{"compound": "Zr2MnFeIr2Al2", "space_group": "P-4m2", "method": "DFT (PBEsol)", "formation energy [eV per atom]": -0.63}
{"compound": "Au4Ni3", "space_group": "I4/mmm", "method": "DFT (r2SCAN)", "remark": "without LO-TO splitting", "ω_max(Γ) [cm-1]": 247}
{"compound": "MgTi2Pt3", "space_group": "Cmmm", "method": "DFT (r2SCAN)", "computed energy gap including spin-orbit interaction [eV]": 0.00}
{"compound": "CsKNaSb", "space_group": "P-3m1", "system": "calculated at 300 K", "method": "r2SCAN+rVV10", "a-axis phonon thermal conductivity κph [W/(m K)]": 0.82, "κL,b [W/(m K)]": 0.82, "lattice thermal conductivity along the c axis [W/(m K)]": 0.55}
{"compound": "LaY3Rh4", "space_group": "R-3m", "method": "DFT (r2SCAN)", "electric field gradient Vzz at La [×10²¹ V/m²]": 0.40, "lanthanum electric field gradient (EFG) asymmetry parameter": 0.00, "magnitude of CQ(La) [MHz]": 2.00, "highest nuclear quadrupole resonance frequency of lanthanum [MHz]": 0.428}
{"compound": "La2YSb3", "space_group": "P-3m1", "method": "r2SCAN+rVV10", "per-atom electron population of the occupied Sb(5p) states": 3.8, "occupied Sb 5p band center relative to the Fermi level [eV]": -1.82}
{"compound": "FrLiHgS2", "space_group": "I-4m2", "system": "using the FrLiHgSe2 cell parameters", "method": "hybrid DFT (HSE06)", "avg. NN distance rNN [Å]": 2.879, "mean bond length between the S site and its 4 nearest neighbours [Å]": 2.614}
{"compound": "Ca2AlVO5", "space_group": "Ima2", "method": "DFT (r2SCAN)", "bulk modulus [GPa]": 146}
{"compound": "CoNi3Se4", "space_group": "P-43m", "method": "DFT-LDA", "bulk modulus [GPa]": 52}
{"compound": "Mo4Al", "space_group": "I4/m", "method": "DFT (r2SCAN)", "magnitude of CQ(Al) [MHz]": 3.69, "highest nuclear quadrupole resonance frequency of aluminum [MHz]": 1.11}
{"compound": "CB4Cl6O", "space_group": "R3m", "method": "HSE06+D3", "lattice parameter a [Å]": 11.22, "c-axis length [Å]": 7.609, "ρ [g/cm^3]": 1.705, "avg. NN distance rNN [Å]": 1.613, "smallest first-neighbour distance of oxygen [Å]": 1.132, "longest center-to-vertex distance in the O coordination polyhedron [Å]": 1.132, "lab value": "a = 11.15, c = 7.586 Å (292 K, diffraction)"}
{"compound": "Ba3In2O6", "space_group": "I4/mmm", "method": "DFT (r2SCAN)", "shear modulus of elasticity [GPa]": 42, "E [GPa]": 110}
{"compound": "MgC2", "space_group": "C2/m", "method": "hybrid DFT (HSE06)", "ρ [g/cm^3]": 2.211, "avg. NN distance rNN [Å]": 1.566, "lattice parameter a [Å]": 6.586, "cell parameter along the b axis [Å]": 3.436, "c-axis length [Å]": 6.659, "conventional unit-cell parameter β [deg]": 105.6, "lab value": "MgC2 (tetragonal, ThC2 type): density = 2.07 g/cm³ (X-ray)"}
{"compound": "YAgSeTe", "space_group": "R-3m", "method": "GAM", "hole effective mass (harmonic mean over directions) [m0]": 0.670}
{"compound": "LaRh2In5", "space_group": "Immm", "method": "DFT (r2SCAN)", "bulk modulus [GPa]": 82}
{"compound": "Ba2Zn3F10", "space_group": "C2/m", "method": "DFT (r2SCAN)", "position of the strongest infrared absorption band [cm-1]": 205, "infrared intensity IIR of the strongest IR-active phonon [km/mol]": 413, "total infrared intensity [km/mol]": 3335, "highest longitudinal-optic (LO) polar mode frequency [cm-1]": 505}
{"compound": "CaZrO3", "space_group": "R-3c", "system": "(10-11) surface, ending in half a plane of CaO over O, from the bulk band edges", "method": "DFT (r2SCAN)", "surface ionization potential (IP) [eV]": 6.02}
{"compound": "Mg6Rh5Ag", "space_group": "Cmmm", "method": "DFT (r2SCAN)", "stiffness matrix element C11 [GPa]": 205, "stiffness matrix element C12 [GPa]": 59.9, "stiffness matrix element C13 [GPa]": 89.1, "stiffness matrix element C22 [GPa]": 204, "stiffness matrix element C23 [GPa]": 89.1, "stiffness matrix element C33 [GPa]": 171}
{"compound": "GdAl2", "space_group": "Fd-3m", "method": "vdW-DF2", "bulk modulus [GPa]": 68, "lab value": "bulk modulus = 80 GPa"}
{"compound": "HfNbSn", "space_group": "I4mm", "method": "DFT (r2SCAN)", "resistivity–mean free path product along the worst axis [×10⁻¹⁶ Ω m²]": 57.7}
{"compound": "KNaHgTe2", "space_group": "I-4m2", "method": "vdW-DF3-opt1", "min. optical phonon freq. at Γ (imag. as negative) [cm-1]": 56.95}
{"compound": "diamond (C)", "system": "As–N defect pair (As_{C}–N_{C})", "method": "hybrid DFT (HSE06)", "Eb (Fermi energy at the valence band edge, isolated defects minus complex) [eV]": -0.63, "Eb (Fermi energy at mid-gap, isolated defects minus complex) [eV]": -0.29, "Eb (Fermi energy at the conduction band edge, isolated defects minus complex) [eV]": 1.94, "Eb (neutral defects, isolated defects minus complex) [eV]": 2.65}
{"compound": "CuIrS2", "space_group": "P2_1/m", "system": "(1 0 0) face, 11.8 Å thick", "method": "vdW-DF2", "surface electron affinity (EA) [eV]": 4.83}
{"compound": "L1₀-ordered AgAu", "method": "DFT (r2SCAN)", "volume per atom [Å³/atom]": 17.4}
{"compound": "Y3Zn9Si2", "space_group": "Immm", "method": "DFT (r2SCAN)", "electric field gradient Vzz at Si [×10²¹ V/m²]": 2.94, "silicon electric field gradient (EFG) asymmetry parameter": 0.14}
{"compound": "Ag2ZnF8", "space_group": "P2_1/c", "method": "DFT (r2SCAN)", "stiffness matrix element C46 [GPa]": 1.5}
{"compound": "Ni2Sn4Te", "space_group": "R-3m", "system": "(0001) face, NSP calculation", "method": "DFT (r2SCAN)", "work function [eV]": 4.42}
{"compound": "La2O3", "space_group": "R-3c", "method": "DFT (r2SCAN)", "stiffness matrix element C11 [GPa]": 212, "stiffness matrix element C12 [GPa]": 121, "stiffness matrix element C13 [GPa]": 69.9, "stiffness matrix element C33 [GPa]": 105, "stiffness matrix element C44 [GPa]": 39.4, "stiffness matrix element C14 [GPa]": 3.8}
{"compound": "MgCd3Hg2S6", "space_group": "P3m1", "method": "AM05", "electron effective mass [m0]": 0.09}
{"compound": "VH", "space_group": "I-4m2", "method": "DFT (r2SCAN)", "highest magnetic moment on any atom [μ_B]": 1.04, "Js [T]": 0.00, "absolute value of the spin polarization at EF [%]": 0.00, "ferromagnetic stabilization energy relative to the lowest competing magnetic order [meV per magnetic atom]": -62.7}
{"compound": "Ba3Sn2O7", "space_group": "Cmmm", "method": "r2SCAN and r2SCAN+rVV10", "static dielectric constant ε0": 20.5}
{"compound": "AgCuAl2Te4", "space_group": "I-4", "method": "r2SCAN+rVV10", "shear modulus of elasticity [GPa]": 21, "E [GPa]": 57}